Within DFT-HSE06, cubic NbPt3 (Pm-3m, #221) is found to have a cell volume per atom of 15.5 Å³/atom. Measurements on NbPt3 (P21/m) find a volume of 15.35 Å³/atom (diffraction).
Within DFT-r2SCAN, orthorhombic Ni9AlB8 (Cmcm, #63) is found to have a cell volume per atom of 8.4 Å³/atom.
CaCuCl4 (P21/c) was studied in r²SCAN+U+rVV10, where its cell volume per atom equals 24.0 Å³/atom.
rhombohedral CoPd2PtTe6 (R-3, #148) (external pressure of 2 GPa) was studied in DFT-HSE06, where its cell volume per atom equals 22.3 Å³/atom.
Within r²SCAN+rVV10, La2SnTe (C2/c) is found to have a cell volume per atom of 34.9 Å³/atom.
Within DFT-r2SCAN, FeCoAl (P3m1) is found to have a cell volume per atom of 11.6 Å³/atom.
tetragonal YGe2 (I4/mmm, #139) was studied in DFT (LDA), where its cell volume per atom equals 20.0 Å³/atom.
monoclinic Si5GeP6 (Cm, #8) was studied in rVV10, where its cell volume per atom equals 21.2 Å³/atom.
Within MACE-MPA-0 (machine-learned potential), monoclinic Ba2YZrO6 (C2/m, #12) ((010) biaxial strain, ε = +0.75%) is found to have a cell volume per atom of 16.6 Å³/atom.
orthorhombic Ti2NiCu3 (Fddd, #70) was studied in DFT-r2SCAN, where its cell volume per atom equals 12.8 Å³/atom.
Within DFT-r2SCAN, orthorhombic ordered AgBiSe0.5S1.5 (Imm2, #44) is found to have a cell volume per atom of 23.2 Å³/atom.
YZnInSe3 (Cmcm) was studied in r²SCAN+rVV10, where its cell volume per atom equals 26.1 Å³/atom.
rhombohedral MgMoN2 (R3m, #160) was studied in DFT-r2SCAN, where its cell volume per atom equals 9.7 Å³/atom. When MgMoN2 (P63/mmc) is measured, the volume is 9.68 Å³/atom (298 K, diffraction).
Within r²SCAN+rVV10, cubic Ba3SrAs3 (P2_13, #198) is found to have a cell volume per atom of 33.6 Å³/atom.
Within DFT-r2SCAN, trigonal InMo3N5 (P3m1, #156) is found to have a cell volume per atom of 11.0 Å³/atom.
monoclinic BiAmO3 (C2/m, #12) was studied in DFT-r2SCAN, where its cell volume per atom equals 17.0 Å³/atom.
Within vdW-DF-C09, monoclinic IrCu3 (C2/m, #12) is found to have a cell volume per atom of 12.2 Å³/atom.
monoclinic ordered Cd0.5Hg0.5Se0.5S0.25Te0.25 (Pm, #6) was studied in DFT-r2SCAN, where its cell volume per atom equals 29.7 Å³/atom.
orthorhombic Cu3Au3Zn2 (Immm, #71) was studied in DFT-r2SCAN, where its cell volume per atom equals 14.3 Å³/atom.
Within DFT-r2SCAN, cubic Cu4InSb (F-43m, #216) is found to have a cell volume per atom of 15.3 Å³/atom.
Within PET-MAD-S 1.6 (machine-learned potential), tetragonal CdPbSeTe (P4/nmm, #129) is found to have a cell volume per atom of 29.7 Å³/atom.
Within DFT-PBEsol, tetragonal In2BiSe (P4/mmm, #123) is found to have a cell volume per atom of 27.2 Å³/atom.
orthorhombic Zr2MoBN2 (Cmcm, #63) was studied in DFT-r2SCAN, where its cell volume per atom equals 11.5 Å³/atom.
Within DFT-HSE06, monoclinic Na2Al2As3 (P2_1/c, #14) ((010) biaxial strain, ε = +2.4%) is found to have a cell volume per atom of 23.7 Å³/atom. Experiment gives unstrained Na2Al2As3 (P21/c) a volume of 22.70 Å³/atom (diffraction).
monoclinic BaPbSe3 (C2/m, #12) was studied in AM05, where its cell volume per atom equals 33.5 Å³/atom.
monoclinic tin dioxide (C2/m, #12) was studied in DFT-HSE06, where its cell volume per atom equals 13.9 Å³/atom. In the lab, SnO2 (P42/mnm) shows a volume of 11.92 Å³/atom (diffraction).
Within r²SCAN+U, monoclinic MnFeF6 (C2/c, #15) is found to have a cell volume per atom of 12.6 Å³/atom.
hexagonal ScPdGa (P-6m2, #187) was studied in vdW-DF2, where its cell volume per atom equals 19.0 Å³/atom.
orthorhombic Zn3SeTe2 (C222, #21) ((001) biaxial strain, ε = -1.5%) was studied in Stillinger-Weber (force field) (remark: doubtful: it relaxed to a cell whose proportions differ from the given one's by over 8%), where its cell volume per atom equals 24.6 Å³/atom.
Within DFT-PBEsol, orthorhombic SnHfO4 (Pmn2_1, #31) is found to have a cell volume per atom of 12.3 Å³/atom.
Within DFT-r2SCAN, Mn3Co2PtIr2 (Fmm2) (remark: not the ground state; doubtful: the cells may be in different spin or electronic states, so their differences needn't come from the stated change) is found to have a cell volume per atom of 13.6 Å³/atom.
TaW2C2 (R-3m) was studied in DFT-r2SCAN, where its cell volume per atom equals 11.9 Å³/atom.